Reported measurements

VSi2 (C40, P6422, Z = 3, single crystal, single-crystal X-ray diffraction) by measurement -> volume of the unit cell 115.4 Å³
TbTiGe (P4/nmm, Z = 2, polycrystal, 295 K, powder X-ray diffraction) by measurement -> volume of the unit cell 126.3 Å³
Sr2CoGe2O7 (P-421m, Z = 2, 2.5 K, powder neutron diffraction) by measurement -> volume of the unit cell 353.8 Å³
YbGa8Cu4 (I4/mmm, Z = 6, 296 K, diffraction) by measurement -> volume of the unit cell 1158 Å³
CeFe4Sb12 (filled skutterudite, Im-3, 34 atoms per cell) by measurement -> volume of the unit cell 762.3 Å³
ZnCu2SiS4 (Pmn21, 16 atoms per cell, 296 K, diffraction) by measurement -> volume of the unit cell 292.2 Å³
Ga3Tb5 (Cr5B3 type, I4/mcm, 32 atoms per cell) by measurement -> volume of the unit cell 832.3 Å³
KBO2 (R-3c, hexagonal axes, 72 atoms per cell) by measurement -> volume of the unit cell 1038 Å³
UAs (NaCl type, Fm-3m, Z = 4, X-ray diffraction) by measurement -> volume of the unit cell 194 Å³
AlH6IO4 (C2/c, 48 atoms per cell, 296 K, diffraction) by measurement -> volume of the unit cell 576 Å³
Cu2Mg (cubic fcc, Fd-3m, Z = 8) by measurement -> volume of the unit cell 352.8 Å³
Zn2Ni21B20 (I4/mmm, Z = 2, 293 K, diffraction) by measurement -> volume of the unit cell 742.6 Å³